According to DFT-r2SCAN, ScInN2 [I41/amd] (at 7.5 GPa) has an atomic volume of 11.7 Å³/atom.
According to DFT-r2SCAN, Sc6AgAl2 [No. 136] has a NN Sc–Ag separation of 2.86 Å and a NN Sc–Al separation of 2.95 Å.
According to DFT-r2SCAN, Sr3PdGa10O20 [No. 12] has a single-crystal elastic constant C11 of 145 GPa, a single-crystal elastic constant C12 of 63.5 GPa, a single-crystal elastic constant C13 of 73.6 GPa, a single-crystal elastic constant C22 of 200 GPa, a single-crystal elastic constant C23 of 86.7 GPa and a single-crystal elastic constant C33 of 211 GPa.
According to DFT-r2SCAN, the (10-10) face of Mn3Ir [No. 194] has a surface formation energy of 1.73 J/m^2.
According to DFT-r2SCAN, TiWCu [No. 129] has a DOS at E_F with SOC of 0.52 per eV per atom and an E_coh with spin-orbit coupling of 5.50 eV/atom.
At the DFT-r2SCAN level, olivine-type NaErGeO4 (at 600 K) shows a frequency below which phonons contribute 50% of κ_L of 53 cm-1 and a frequency below which phonons contribute 90% of κ_L of 153 cm-1.
At the DFT-PBEsol level, YSi2NbO8 [I-4] shows a lowest Γ-point phonon frequency excluding acoustic modes (imaginary reported as negative) of 170.1 cm-1, a one-third of the trace of the high-frequency dielectric tensor of 4.947, a direction-averaged lattice contribution to the thermal conductivity at 300 K of 9.605 W m-1 K-1, a lattice contribution to the thermal conductivity normal to the c axis at 300 K of 11.00 W m-1 K-1, a lattice thermal conductivity in the c direction at 300 K of 6.812 W m-1 K-1 and an average lattice thermal conductivity of the isotopically pure crystal at 300 K of 9.616 W m-1 K-1.
At the r2SCAN with HSE06's shift level, amorphous Ge23In18Se52Te7 (remark: a learned potential made the glass; this method failed a lab check: Tauc gap, between like materials) shows a calculated band gap energy by the Tauc method of 1.139 eV.
At the r2SCAN+rVV10 level, amorphous silicon-carbon-hydrogen (22 at.% Si, 67 at.% C and 11 at.% H, density 2.117 g/cm³) (remark: a learned potential made the glass; this method failed its lab check; its conductivities tend to be low) shows a k_AF (T = 300 K) of 0.974 W m-1 K-1 and a thermal diffusivity κ/(ρc) at 300 K of 0.565 mm²/s.
At the MACE-MPA-0 (machine-learned potential) level, LaAlTa2O8 [No. 65] shows a lowest Γ-point phonon frequency excluding acoustic modes (imaginary reported as negative) of -210.7 cm-1.
According to r2SCAN with HSE06 band edges, the point defect N_O in CaGaO(BO3) [No. 37] (site 8d at 0.2 0.36 0.32) has a ZPL (e⁻ capture at q = 0) of 2.94 eV, a relaxation energy E_rel (electron capture, initial charge 0) of 1.24 eV, a mean energy of the phonons coupled to electron capture by a center of charge 0 of 91 meV, a lower limit of the Huang-Rhys parameter for electron capture at q = 0 of 13.6 and a free-to-bound emission peak (radiative electron capture, initial q = 0) of 1.69 eV.
According to r2SCAN+rVV10, Cs3NbSe4 [Pnma] (at 300 K) has an intragranular κ_lat along the a axis (grain size 100 nm) of 0.21 W m-1 K-1, a lattice thermal conductivity along the b axis within a single 100 nm grain of 0.26 W m-1 K-1 and a lattice thermal conductivity κ_L of an individual 100 nm crystallite along the c axis of 0.21 W m-1 K-1.
At the r2SCAN+rVV10 level, InBi4 [No. 12] shows an average partial charge on indium by Bader partitioning of 0.21 e and an average partial charge on bismuth by Bader partitioning of -0.05 e.
At the DFT-r2SCAN level, TlCuHfS3 [No. 63] shows a vibrational Helmholtz energy A_vib at 50 K of 30 meV/atom, a vibrational Helmholtz energy A_vib at 100 K of 24 meV/atom, a vibrational Helmholtz energy A_vib at 200 K of 1 meV/atom, a vibrational Helmholtz energy A_vib at 298 K of -33 meV/atom, a vibrational Helmholtz energy A_vib at 600 K of -180 meV/atom and a vibrational Helmholtz energy A_vib at 1000 K of -433 meV/atom.
According to DFT-r2SCAN, Ba3ScRu2O9 [P-3m1] has a plasma frequency of 1.77 eV, a r.m.s. Fermi speed of 3.08 ×10⁵ m/s, a bulk resistivity × electron mean free path of 48.8 ×10⁻¹⁶ Ω m², a smallest principal plasma frequency of 0.12 eV, a ħω_p (max) of 2.17 eV and a figure of merit ρλ along the optimal transport axis of 32.6 ×10⁻¹⁶ Ω m².
At the DFT (LDA) level, SnGe5C2 [No. 35] shows a lowest Γ-point phonon frequency excluding acoustic modes (imaginary reported as negative) of 88.26 cm-1.
According to r2SCAN+rVV10, gamma-GaSe has an a-axis CTE at 300 K of 8.3 ppm/K, a thermal expansion coefficient along the b axis at 300 K of 8.3 ppm/K and a c-axis CTE at 300 K of 12.6 ppm/K. When GaSe (P-6m2) is measured, the linear thermal expansion coefficient is 9.1 10⁻⁶/K (single crystal, in the basal plane, 300 K, Aliev 1972) and the linear thermal expansion coefficient is 10.8 10⁻⁶/K (single crystal, along c, 300 K, Aliev 1972).
At the r2SCAN+rVV10 level, C9H7N3OS [No. 2] shows a per-atom electron population of the occupied C(2p) states of 2.6, a normalized first moment of the occupied C 2p projected density of states about the VBM of -5.30 eV, a per-atom electron population of the occupied H(1s) states of 0.6, a normalized first moment of the occupied H 1s projected density of states about the VBM of -6.55 eV, a per-atom electron population of the occupied O(2p) states of 4.7 and a normalized first moment of the occupied O 2p projected density of states about the VBM of -3.33 eV.
According to DFT-HSE06, the C_i-H_i associate in diamond (C) has an E(0/+1) - E_VBM of 1.09 eV, an E_CBM - E(0/+1) of 4.22 eV, an E(-1/0) - E_VBM of 4.24 eV and an E_CBM - E(-1/0) of 1.06 eV.
At the r2SCAN+rVV10 level, BaTi4Se8 [No. 166] shows a magnetisation μ_0M of 0.064 T and a spin polarization at E_F of 80 %.
According to DFT-PBEsol, HfTiFe8Zn2 [No. 115] (2 + 2 superlattice) (remark: doubtful) has a calculated E_g of 0.00 eV.
At the r2SCAN+rVV10 level, the 119Sn Mössbauer spectrum of Cs2SnBr2F4 [I4/mmm] shows an isomer shift (IS) at the Sn site relative to CaSnO3 or SnO2 of 0.21 mm/s, a Sn quadrupole splitting of -0.19 mm/s, an electric field gradient (EFG) V_zz at tin nuclei of 2.32 ×10²¹ V/m² and an EFG asymmetry parameter η at the Sn site of 0.00.
According to DFT-r2SCAN, MgCoRuSn [No. 216] has a plasma frequency of 4.30 eV, a r.m.s. Fermi speed of 6.11 ×10⁵ m/s and a bulk resistivity × electron mean free path of 16.4 ×10⁻¹⁶ Ω m².
According to DFT-r2SCAN, U3Fe2C5 [No. 139] has a R at λ = 450 nm of 44 %, a R at λ = 550 nm of 48 %, a R at λ = 633 nm of 50 % and a R at λ = 650 nm of 51 %.